r2SCAN+D3(BJ) run on Mg2Al2Se5 (P-3m1, trigonal) finished: a-axis lattice constant = 3.859 Å, c = 15.99 Å, ρ = 4.004 g cm⁻³, average nearest-neighbour interatomic distance = 2.451 Å; vs experiment: a = 3.88 Å
r2SCAN meta-GGA run on Sn2AsTe (R3m, rhombohedral), Al on the As site (Al_As), on 1 of 7 sublattice sites finished: a-axis lattice constant = 4.149 Å, c = 22.92 Å, avg. dopant–NN distance (6 neighbors) = 2.916 Å, volumetric strain based on volume per atom = -2.016 %
HSE06+D3 run on C4H10 (P21/c), -1.2% biaxial strain in the (001) plane (remark: doubtful: two programs disagree under rVV10) finished: a-axis lattice constant = 5.562 Å, unit-cell parameter b = 5.056 Å, c = 7.827 Å; vs experiment: C4H10 (P21/c): a = 5.708, b = 5.174, c = 7.87 Å (65 K, neutron powder diffraction, on the paper's own axes)
r2SCAN+D3(BJ) run on 2H-WS2 (P63/mmc, hexagonal), Y on the W site (Y_W), on 1 of 8 sublattice sites finished: a-axis lattice constant = 3.250 Å, c = 12.29 Å, avg. dopant–NN distance (6 neighbors) = 2.577 Å, volumetric strain based on volume per atom = 4.200 %
r2SCAN meta-GGA run on NbVIr2 (P4/mmm, tetragonal) finished: a-axis lattice constant = 2.802 Å, c = 3.776 Å, ρ = 14.80 g cm⁻³, average nearest-neighbour interatomic distance = 2.737 Å, mean bond length at the Nb site for 12-fold coordination = 2.758 Å, mean bond length at the V site for 12-fold coordination = 2.758 Å
revPBE+D3 run on reedmergnerite (NaSi3BO8) finished: a-axis lattice constant = 6.843 Å, unit-cell parameter b = 7.207 Å, c = 7.461 Å, α = 115.68 degrees, interaxial angle β = 100.62 degrees, unit cell angle ∠(a, b) = 106.69 degrees; vs experiment: a = 7.839, b = 12.373, c = 6.807 Å (triclinic feldspar, B ordered in T1o, single crystal, 300 K, C-1 setting, single-crystal X-ray diffraction, on the paper's own axes)
HSE06+D3 run on antimonselite (Sb2Se3), (010) in-plane biaxial strain of -3% finished: a-axis lattice constant = 11.70 Å, unit-cell parameter b = 4.017 Å, c = 11.21 Å, ρ = 6.061 g cm⁻³, average nearest-neighbour interatomic distance = 2.635 Å, minimum first-shell coordination distance d_min of Se = 2.588 Å; vs experiment: Sb2Se3 (orthorhombic, Pnma): a = 11.775, b = 3.975, c = 11.626 Å (300 K, Pnma setting, powder XRD, on the paper's own axes); unstrained Sb2Se3 (orthorhombic, Pnma): density = 5.81 g/cm³ (298 K)
r2SCAN meta-GGA run on ScAgZnAl (F-43m), Ga substituting for Al, 1 in 8 finished: a-axis lattice constant = 6.467 Å, avg. dopant–NN distance (8 neighbors) = 2.820 Å, volumetric strain based on volume per atom = -0.044 %
HSE06 hybrid DFT run on MoWN4 (P-6m2) finished: a-axis lattice constant = 2.893 Å, c = 15.45 Å, ρ = 9.957 g cm⁻³, average nearest-neighbour interatomic distance = 1.623 Å, minimum first-shell coordination distance d_min of W = 2.078 Å, maximum distance from W to its first-shell neighbors = 2.080 Å
HSE06+D3 run on ordered Bi2Se1.5Te1.5 (R3m, rhombohedral), +0.8% [11-20] uniaxial strain finished: a-axis lattice constant = 4.250 Å, c = 60.50 Å, ρ = 7.627 g cm⁻³, average nearest-neighbour interatomic distance = 2.998 Å, minimum first-shell coordination distance d_min of Bi = 2.862 Å, maximum distance from Bi to its first-shell neighbors = 3.094 Å
r2SCAN+D3(BJ) run on Te3As4 (R-3m, rhombohedral), +3% [0001] uniaxial strain finished: a-axis lattice constant = 3.946 Å, c = 81.86 Å, ρ = 6.160 g cm⁻³, average nearest-neighbour interatomic distance = 2.762 Å, minimum first-shell coordination distance d_min of As = 2.589 Å, maximum distance from As to its first-shell neighbors = 2.963 Å
revPBE run on mullite-type Bi2Fe4O9 finished: a-axis lattice constant = 8.158 Å, unit-cell parameter b = 8.675 Å, c = 6.116 Å; vs experiment: a = 7.94, b = 8.44, c = 6.01 Å (diffraction, on the paper's own axes)
r2SCAN meta-GGA run on NaZnSeH (R-3m, rhombohedral), Cd on the Zn site (Cd_Zn), on 1 of 8 sublattice sites finished: a-axis lattice constant = 3.985 Å, c = 32.50 Å, mean separation between the doped site and its nearest neighbour (NN) = 1.775 Å, volumetric strain based on volume per atom = 2.030 %
r2SCAN meta-GGA run on chalcopyrite CuBS2, Pb on the Cu site (Pb_Cu), on 1 of 8 sublattice sites finished: a-axis lattice constant = 5.155 Å, c = 8.883 Å, avg. dopant–NN distance (4 neighbors) = 2.639 Å, volumetric strain based on volume per atom = 4.937 %
r2SCAN meta-GGA run on CaCu2ZrS4 (I222, orthorhombic), pressure: 3 GPa finished: a-axis lattice constant = 6.196 Å, unit-cell parameter b = 6.721 Å, c = 7.475 Å, ρ = 4.125 g cm⁻³, average nearest-neighbour interatomic distance = 2.336 Å, ⟨d_NN⟩ (Zr site, 4-fold coordination) = 2.421 Å
r2SCAN meta-GGA run on Ge6SiC (P3m1, trigonal), (0001) in-plane biaxial strain of +0.75% finished: a-axis lattice constant = 3.842 Å, c = 12.51 Å, ρ = 4.941 g cm⁻³, average nearest-neighbour interatomic distance = 2.272 Å, minimum first-shell coordination distance d_min of Si = 2.366 Å, maximum distance from Si to its first-shell neighbors = 2.388 Å
r2SCAN meta-GGA run on B19 TiAu (Pmma) finished: a-axis lattice constant = 4.601 Å, unit-cell parameter b = 2.979 Å, c = 4.925 Å, ρ = 12.05 g cm⁻³, average nearest-neighbour interatomic distance = 2.830 Å; vs experiment: a = 4.622, b = 2.914, c = 4.897 Å (orthorhombic Pmma, 5 K, neutron powder diffraction, on the paper's own axes)
HSE06 hybrid DFT run on PbCd3S4 (Cm), +2% biaxial strain in the (100) plane finished: a-axis lattice constant = 15.21 Å, unit-cell parameter b = 4.344 Å, c = 7.118 Å, ρ = 5.103 g cm⁻³, average nearest-neighbour interatomic distance = 2.580 Å, minimum first-shell coordination distance d_min of Cd = 2.529 Å
HSE06 hybrid DFT run on ordered In0.4Ga0.6P0.8As0.2 (Cm, monoclinic) finished: a-axis lattice constant = 13.29 Å, unit-cell parameter b = 3.998 Å, c = 9.844 Å, ρ = 4.641 g cm⁻³, average nearest-neighbour interatomic distance = 2.416 Å, β (conventional cell) = 119.3 degrees
r2SCAN meta-GGA run on ordered InTe0.5Se0.5 (R-3m, rhombohedral), P on the Se site (P_Se), on 1 of 7 sublattice sites finished: a-axis lattice constant = 4.264 Å, c = 20.77 Å, avg. dopant–NN distance (6 neighbors) = 2.811 Å, volumetric strain based on volume per atom = -1.612 %
r2SCAN+D3(BJ) run on C8H12N4 (P-1) (remark: doubtful) finished: a-axis lattice constant = 5.281 Å, unit-cell parameter b = 6.058 Å, c = 7.421 Å; vs experiment: a = 5.422, b = 6.157, c = 7.628 Å (183 K, X-ray diffraction, on the paper's own axes)
r2SCAN+rVV10 run on FeC2N2S2 (C2/m, monoclinic) (remark: not the ground state) finished: a-axis lattice constant = 10.55 Å, unit-cell parameter b = 3.687 Å, c = 6.110 Å, ρ = 2.482 g cm⁻³, average nearest-neighbour interatomic distance = 1.422 Å, β (conventional cell) = 104.3 degrees; vs experiment: a = 10.63, b = 3.742, c = 6.168 Å (10 K, neutron powder diffraction, on the paper's own axes)
vdW-DF-cx run on A15 V3Ir finished: a-axis lattice constant = 4.736 Å; vs experiment: a = 4.785 Å (Cr3Si type)
r2SCAN meta-GGA run on Mg9InGa2 (P4/mmm, tetragonal), Ge on the Ga site (Ge_Ga), Ge doping level: 25% (remark: doubtful: the k-mesh, or the interpolation on it, may be too coarse) finished: a-axis lattice constant = 4.382 Å, c = 12.95 Å
HSEsol run on hexagonal Mn3Ge (P63/mmc) finished: a-axis lattice constant = 5.656 Å, c = 4.468 Å; vs experiment: a = 5.347 Å (D0_19, composition Mn3.4Ge)
r2SCAN meta-GGA run on Sc2ZrPd (P4/mmm) finished: a-axis lattice constant = 3.320 Å, c = 7.551 Å, ρ = 5.736 g cm⁻³, average nearest-neighbour interatomic distance = 2.932 Å
r2SCANh run on Mo2C (Pbcn, orthorhombic) finished: a-axis lattice constant = 4.711 Å, unit-cell parameter b = 6.022 Å, c = 5.195 Å; vs experiment: a = 4.733, b = 6.029, c = 5.205 Å (orthorhombic beta phase, 300 K, Pbcn setting, powder XRD, on the paper's own axes)
r2SCAN meta-GGA run on MgCd2S2Te (P3m1, trigonal), I on the S site (I_S) (next to 1 Cd and 3 Mg), on 1 of 18 sublattice sites finished: a-axis lattice constant = 4.305 Å, c = 10.55 Å, avg. dopant–NN distance (4 neighbors) = 3.017 Å, volumetric strain based on volume per atom = 2.099 %
revPBE+D3 run on FeGa3 (P42/mnm, tetragonal) finished: a-axis lattice constant = 6.197 Å, c = 6.436 Å; vs experiment: a = 6.263, c = 6.555 Å (diffraction)
DFT (PBEsol) run on ZrVTe4, As on the Te site (As_Te) (next to 1 V and 2 Zr) in a sheet, on 1 of 24 sublattice sites (remark: doubtful) finished: a-axis lattice constant = 3.695 Å, unit-cell parameter b = 6.364 Å, thickness d from the bottommost to the topmost atom = 3.725 Å, avg. dopant–NN distance (3 neighbors) = 2.555 Å, relative change in area per atom = -0.979 %
HSEsol run on ScNi2 (Fd-3m) finished: a-axis lattice constant = 6.796 Å; vs experiment: a = 6.906 Å (diffraction)
HSE06 hybrid DFT run on ScSiSe3, isolated sheet finished: a-axis lattice constant = 6.498 Å, thickness d from the bottommost to the topmost atom = 3.435 Å